Compound  Space group  Theory  Vibrational entropy at 298 K by r2SCAN+U [J/(mol K)]  Lowest phonon among the waves that double the cell (negative if imaginary) by r2SCAN+U [cm⁻¹]  Ratio of the lowest phonon gap's upper edge to its lower (1 if there is no gap) by r2SCAN+U  Highest phonon at Γ without the LO shift by r2SCAN+U [cm⁻¹]  Most imaginary phonon (negative, or 0 if there is none) by r2SCAN+U [cm⁻¹]  Lowest optical phonon at Γ (negative if imaginary) by r2SCAN+U [cm⁻¹]  expt.
PbFeGe3O7(OH)2·H2O  P21/m  harmonic phonons (r2SCAN+U, with PBEsol+U's Born charges)  323  34  1.04  3508  0  54  -
orthorhombic MnLiO2  -  harmonic phonons (r2SCAN+U, with PBE+U's Born charges)  68.8  84  1  658  0  94  highest zone-centre phonon = 657 cm⁻¹ (powder, Raman)